First-principles data

compound	symmetry	system	functional	remark	result	experiment
BaCu$_2$S$_2$	I4$_1$/amd, no. 141	biaxially strained by -1% in the (001) plane	GGA-PBEsol	-	volume 23.7 Å³ per atom	unstrained BaCu2S2 (Pnma): volume 19.51 Å³/atom (diffraction)
K$_3$DyY$_2$O$_6$	C2/m, no. 12	-	r²SCAN	4f levels left out	energy above hull 0.0 meV/atom; density 4.79 g/cm³	-
LiBeP	P4/nmm, no. 129	$\mathrm{Li_{Be}}$	DD-RSH-CAM	-	transition level above valence band (0/-1) 0.03 eV; transition level below conduction band (0/-1) 1.90 eV	-
TaCuZnGa	Pmmm, no. 47	-	r²SCAN	-	plasma frequency 4.65 eV; rms Fermi velocity 6.16 ×10⁵ m/s; resistivity times mean free path 15.3 ×10⁻¹⁶ Ω m²; lowest plasma frequency 4.08 eV; highest plasma frequency 4.99 eV; resistivity times mean free path along best axis 12.8 ×10⁻¹⁶ Ω m²	-
YbCu$_2$	Imma, no. 74	-	r²SCAN	-	interband ε2 (0.5 eV) 91; interband ε2 (0.75 eV) 74; interband ε2 (1 eV) 41; interband ε2 (1.25 eV) 29; interband ε2 (1.5 eV) 24; interband ε2 (2 eV) 16	-
non-crystalline Te$_{56}$Ge$_{28}$Se$_{16}$	-	-	r2SCAN with HSE06's shift	a learned potential made the glass	refractive index at 1550 nm 3.778	-
MoNiP$_2$	Pnma, no. 62	-	r²SCAN	-	colour CIELAB (L*) 76; colour CIELAB (a*) -2; colour CIELAB (b*) 3; colour CIELAB (C*) 4	-
bismuth titanate (Bi$_4$Ti$_3$O$_{12}$)	Pc, no. 7	$\mathrm{Ti_{i}}$, growth conditions giving the lowest defect formation energy	r2SCAN with HSE06 band edges	further charges may be stable	formation energy with Fermi level at valence band top (charge +4) -6.38 eV; formation energy with Fermi level at valence band top (charge +3) -3.48 eV	-
HfMnGe	P$\bar{6}$2m, no. 189	-	r2SCAN, from the optical spectrum	-	plasma energy of the free electrons 2.36 eV	-
ScZn11	I41/amd	-	r²SCAN	metallic, and in good metals electrons carry most of the heat	bulk over shear modulus 2.27; longitudinal sound speed 4.66 km/s; transverse sound speed 2.46 km/s; mean sound speed 2.75 km/s; Debye temperature 332 K; minimum lattice thermal conductivity 0.88 W/(m K)	-
Y$_4$Co$_3$Zn	Pmm2, no. 25	+1% biaxial strain parallel to (010), zero out-of-plane strain	r²SCAN	doubtful: it relaxed to a cell whose proportions differ from the given one's by over 8%	net magnetic moment 0.23 μB per atom	-
NbNiB$_2$	Pnma, no. 62	-	r2SCAN with spin–orbit coupling	The undoped crystal's own electrons and holes change the coefficient by 10 μV/K or more up to 10²¹ per cm³ at 300 K, up to 10²¹ at 600 K and up to 10²¹ at 900 K, and the second set's often at heavier doping and lower temperature too. Those values, of which some even have their sign reversed, hang on the overlap, and on giving electrons and holes the same relaxation time. r2SCAN can close a real gap	undoped conductivity over relaxation time (c, 300 K) 77 ×10¹⁸ per Ω m s; undoped conductivity over relaxation time (c, 600 K) 86 ×10¹⁸ per Ω m s; undoped conductivity over relaxation time (c, 900 K) 97 ×10¹⁸ per Ω m s	-
Sc$_2$Ti$_2$O$_7$	C2/m, no. 12	-	PBE0	-	calculated band gap 6.27 eV	-
Ag$_3$SnF$_7$	Cm, no. 8	-	r²SCAN	-	bulk modulus 60 GPa	-
Cs$_3$Y(PO$_4$)$_2$	P2$_1$, no. 4	$\mathrm{Y_{Cs}}$, 2a position with (x, y, z) = (0.33, 0.6, 0.96)	r2SCAN with HSE06 band edges	further charges may be stable	transition level above valence band (+2/+1) 4.85 eV; transition level below conduction band (+2/+1) 1.40 eV; transition level above valence band (+1/0) 5.37 eV; transition level below conduction band (+1/0) 0.89 eV	-
Li$_3$AuS$_2$	Ibam, no. 72	mobile electrons	HSE06 with spin–orbit coupling	-	Seebeck coefficient at 900 K (doping 1e+18 per cm³) -581 μV/K; Seebeck coefficient at 900 K (doping 1e+19 per cm³) -384 μV/K; Seebeck coefficient at 900 K (doping 1e+20 per cm³) -195 μV/K; Seebeck coefficient at 900 K (doping 1e+21 per cm³) -50 μV/K	-
C$_6$H$_{12}$Cl$_6$N$_8$O$_2$P$_6$	P$\bar{1}$, no. 2	-	r2SCAN+rVV10	-	energy above hull 159 meV/atom; cohesive energy 4.19 eV/atom; density 2.04 g/cm³	-
RhCuGe	P4/nmm, no. 129	-	r²SCAN	-	interband ε2 (3 eV) 12; interband ε2 (5 eV) 8.6	-
Sc$_6$PdSi$_2$	P$\bar{6}$2m, no. 189	(10$\bar{1}$0) surface plane, 18.9 Å thin film	HSE	-	work function 2.74 eV	-
Zr4PdZn	I422	-	r²SCAN	-	width of hyperbolic range 0.00 eV; mean interband ε2 from 800 to 2500 nm 59	-
silicon monoselenide (SiSe)	Cmc2$_1$, no. 36	(010) surface plane	r2SCAN+rVV10	-	surface energy 0.14 J/m²	-
RbBa2Mn2F11	I4/mmm	-	r2SCAN+U shifted to the HSE06 gap	-	onset of direct absorption at 1 per μm 3.75 eV; calculated onset above band gap 0.09 eV; onset of direct absorption at 10 per μm 6.64 eV; direct absorption at 589 nm 0.00 per μm; efficiency of an ideal solar cell 0.5 μm thick by direct absorption 0.4 %	-
CoPdGe$_4$	R$\bar{3}$m, no. 166	$\mathrm{H_{i}}^{×}$, cell size N$_{atoms}$ = 24	r²SCAN	-	largest shift of a host atom 0.294 Å	-
scandium trifluoride (ScF$_3$)	Pm$\bar{3}$m, no. 221	(100) surface plane, a half-occupied layer of F termination above ScF$_2$, from the bulk band edges	r²SCAN	-	surface electron affinity 4.00 eV	-